DFT results

In experiments on CaWO4 (I41/a), the Debye temperature is 349.5 K (tetragonal, 293 K, from elastic constants, Hill average of single-crystal elastic constants).
Q: What does HSE06+D3 give for scheelite calcium tungstate?
A: The Debye temperature is 351 K.

Experimentally, CrSb2 (Pnnm) has a Debye temperature of 281 K (orthorhombic marcasite, single crystal, calorimetric, heat capacity).
Task: estimate the r2SCANh result for marcasite chromium diantimonide.
Answer: Debye temperature 292 K

As measured, Sc (P63/mmc) has a Debye temperature of 360 K (hcp).
Q: What does r2SCAN0 give for hcp scandium (space group P63/mmc)?
A: The Debye temperature is 442 K.

In experiments on B4C (R-3m), the Debye temperature is 1300 K (rhombohedral).
Q: What does HSEsol give for rhombohedral boron carbide (space group R-3m)?
A: The Debye temperature is 1463 K.

Task: estimate the HSEsol result for CsCl-type TmCd (space group Pm-3m).
Answer: Debye temperature 221 K